Simulation summary

Q: What does PBEsol give for Ir2RhAg (P3m1)?
A: The elastic Debye temperature is 349.7 K.

Q: What does PBEsol give for C<sub>2</sub>TaV (#164)?
A: The elastic Debye temperature is 638.1 K.

Q: What does LDA give for IMg<sub>2</sub>P (#166)?
A: The elastic Debye temperature is 321.8 K.

Experiment gives As2Pd2Sr (ThCr2Si2-type, collapsed tetragonal, I4/mmm) a Debye temperature of 298 K (single crystal, calorimetric, low-temperature heat capacity).
Q: What does PBEsol give for As<sub>2</sub>Pd<sub>2</sub>Sr (#69)?
A: The elastic Debye temperature is 274.3 K.

Experiment gives Ru (P63/mmc) a Debye temperature of 580 K (A3).
Task: estimate the PBEsol result for hcp Ru (P63/mmc).
Answer: elastic Debye temperature 575.1 K

Task: estimate the PBEsol result for BrCdO<sub>2</sub>Y (#11).
Answer: elastic Debye temperature 227.6 K

Task: estimate the PBEsol result for K2AgP (Cmcm).
Answer: elastic Debye temperature 217.0 K

Task: estimate the PBEsol result for GaInN<sub>3</sub>Sc (#156).
Answer: elastic Debye temperature 588.3 K